Calculated properties

Within SevenNet-0 (machine-learned potential), CaPbSeS (P4mm) is found to have a bulk modulus K of 49 GPa.
Experimentally, ZnFe2O4 (Fd-3m) has a bulk modulus of 166 GPa (normal spinel, powder). spinel ZnFe2O4 (Fd-3m) was studied in PBE+D3, where its bulk modulus K equals 160 GPa.
Within DFT-r2SCAN, Ca4IrAu (C2/c) is found to have a bulk modulus K of 37 GPa.
Within DFT-r2SCAN, TiTaFe2 (P4/mmm) is found to have a bulk modulus K of 165 GPa.
TiRhP (Pnma) was studied in DFT-r2SCAN, where its bulk modulus K equals 222 GPa.
LaRhIrP2 (P4/nmm) was studied in DFT-r2SCAN, where its bulk modulus K equals 174 GPa.
Within DFT-r2SCAN, MgPt6In (P4/mmm) is found to have a bulk modulus K of 213 GPa.
BeSnAsP (Cc) was studied in DFT-r2SCAN, where its bulk modulus K equals 73 GPa.